First-principles data

r2SCAN+SOC predicts that tetragonal Ti3RuPd2 (P4/mmm) has a magnetic anisotropy constant K of -0.037 MJ/m³ and a magnetocrystalline anisotropy energy of -0.021 meV per magnetic atom.

GGA-PBEsol gives monoclinic cobalt(II) metavanadate (CoV2O6) (C2/m) a lowest optical phonon frequency at Γ (imaginary shown as negative) of 74.19 1/cm.

GGA-PBEsol gives the (10-10) surface of La2Cu3Al (P63/mmc) (4.8 Å film) a surface energy of 1.07 J/m^2.

r2SCAN+rVV10 predicts that monoclinic Rb3Y2CrSe6 (C2/m) has an energy above the ground-state hull of 43 meV atom⁻¹, a cohesive energy of 4.28 eV per atom and a theoretical density of 4.69 g/cm3.

r2SCAN+rVV10 gives C16H28Cl6MnN4 (P-1) a θ_CW of -1.4 K.

r2SCAN+SOC gives electrons in ZnPd2PtO6 (Cmmm) (remark: The undoped crystal's own electrons and holes change the coefficient by 10 μV/K or more up to 10²⁰ per cm³ at 300 K, up to 10²¹ at 600 K and up to 10²¹ at 900 K, and the second set's often at heavier doping and lower temperature too. Those values, of which some even have their sign reversed, hang on the overlap, and on giving electrons and holes the same relaxation time. r2SCAN can close a real gap) a Seebeck coefficient (1e+18 cm⁻³ doping, 600 K) of 77 μV/K, a Seebeck coefficient (1e+19 cm⁻³ doping, 600 K) of 75 μV/K, a Seebeck coefficient (1e+20 cm⁻³ doping, 600 K) of 53 μV/K and a Seebeck coefficient (1e+21 cm⁻³ doping, 600 K) of -100 μV/K.

r²SCAN gives tetragonal VFe8 (I4/mmm) an average Bader charge of V of 0.83 e and an average Bader charge of Fe of -0.10 e.

Experiment gives Ni3V2O8 (Cmce) a bulk modulus of 143 GPa (powder, high-pressure X-ray diffraction to 7.6 GPa). r2SCAN+U gives monoclinic nickel orthovanadate (Ni3V2O8) (P2_1/c) an incompressibility of 97 GPa.

r2SCAN+U+rVV10 predicts that monoclinic CsMnInBr4 (P2_1/m) has an electric field gradient (EFG) V_zz at cesium nuclei of 2.24 ×10²¹ V/m², an EFG asymmetry parameter η at the Cs site of 0.50, a Cs quadrupolar coupling constant C_Q (absolute value) of 0.186 MHz, a frequency of the uppermost Cs NQR line of 0.039 MHz, an electric field gradient (EFG) V_zz at manganese nuclei of -1.70 ×10²¹ V/m² and an EFG asymmetry parameter η at the Mn site of 0.73.

PET-OMAD-S (machine-learned potential) gives tetragonal LiMgBN2 (I-4m2) a ΔH_f of -0.98 eV per atom.

r2SCAN with HSE06 band edges predicts that F on Te's site in RuAsTe (P21/c) (remark: further charges may be stable) has a donor level (0/+1) above E_v of 1.35 eV, a donor ionization energy (0/+1) of 0.29 eV, an acceptor ionization energy (-1/0) of 1.46 eV and an acceptor level (-1/0) below E_c of 0.18 eV.

r2SCAN+rVV10 with HSE06 band edges gives orthorhombic GeSe(001) grown on cubic GaP(110) a valence band offset E_v(GeSe) − E_v(GaP) of 0.29 eV and a conduction band offset E_c(GeSe) − E_c(GaP) of -0.60 eV.

r2SCAN+rVV10 predicts that rhombohedral Li17Mg5Pd7Ge7Te4 (R3m) has a volume per atom of 16.7 Å³/atom.

GGA-PBEsol predicts that rhombohedral Ga7N3As4 (R3m) has a density of states within about 0.4 eV of the Fermi energy of 0.079 states/eV per atom.

r2SCAN with HSE06 band edges predicts that the point defect V_S in trigonal zinc monosulfide (ZnS) (P3m1) (1a site (0, 0, 0.34), most favorable growth conditions for the defect) (remark: further charges may be stable) has an E_f(q = +2, E_F = E_VBM) of -1.23 eV, an E_f(q = +1, E_F = E_VBM) of 0.83 eV, an E_f(q = 0, E_F = E_VBM) of 2.00 eV, an E_f(q = -1, E_F = E_VBM) of 4.99 eV and an E_f(q = -2, E_F = E_VBM) of 7.97 eV.

r2SCAN+SOC predicts that hole carriers in triclinic zinc pyrosulfate (ZnS2O7) (P-1) (remark: The holes are so heavy that they may hop rather than move in bands, which the calculation assumes) has a peak thermoelectric power factor per relaxation time at 300 K of 11 ×10¹⁰ W/(m K² s), a peak thermoelectric power factor per relaxation time at 600 K of 9.6 ×10¹⁰ W/(m K² s) and a peak thermoelectric power factor per relaxation time at 900 K of 9.6 ×10¹⁰ W/(m K² s).